Laboratory data

[measured] H6C3O2 (P21/c, Z = 4, diffraction): unit cell volume = 402.5 Å³
[measured] LaAlGe (tetragonal, ordered alpha-ThSi2 derivative, I41md, 12 atoms per cell, single crystal, 300 K, powder XRD): unit cell volume = 279 Å³